In the gas phase, Al has an electron affinity of 0.43 eV as a free atom. For Sc, the electron affinity is 0.18 eV. The electron affinity of W is 0.82 eV. What is the electron affinity of Li? It is 0.62 eV. In the gas phase, O has an electron affinity of 1.46 eV as a free atom. The electron affinity of Y is 0.31 eV.